With r²SCAN+rVV10, we obtain for H2PoCl6 in C2/c, monoclinic a shortest H–Cl bond length of 1.29 Å and a shortest Po–Cl bond length of 2.45 Å.
With PBEsol, we obtain for NbIrCoAl in P4_2/mmc, tetragonal a magnetic moment per atom of 0.43 Bohr magnetons per atom.
Calculations on Sc6GeTe3S2 in C2, monoclinic with LDA (remark: doubtful: it includes the strain energy of another functional's geometry) yield a ΔE_f of -1.44 eV atom⁻¹.
With SCAN, we obtain for CaYGaSi in Amm2 (remark: doubtful) a ⟨v_F⟩ of 2.882 10⁵ m/s.
Calculations on V_Na in CsNaTiO3 in Cmcm, orthorhombic (in the growth that favours it most) with r²SCAN with HSE06 band edges (remark: further charges may be stable) yield an E_f(q = +1, E_F = E_VBM) of 1.75 eV, an E_f(q = 0, E_F = E_VBM) of 1.64 eV and an E_f(q = -1, E_F = E_VBM) of 2.79 eV.
With HSE06+SOC, we obtain for holes in the valence band of ZrGeF6 in P2/c, monoclinic a peak thermoelectric power factor per relaxation time at room temperature of 9.7 ×10¹⁰ W/(m K² s), a peak thermoelectric power factor per relaxation time at 600 K of 17 ×10¹⁰ W/(m K² s) and a peak thermoelectric power factor per relaxation time at 900 K of 18 ×10¹⁰ W/(m K² s).
Calculations on GdRh3B in Pm-3m, cubic with r2SCAN yield a magnetic moment per atom of 1.27 Bohr magnetons per atom. As measured, it has a saturation moment per atom of 1.374 μB (cubic perovskite, ceramic, 2 K, isothermal magnetisation).
Calculations on BaCrRuH6 in Cc with r2SCAN yield a volume per atom of 11.4 Å³ per atom.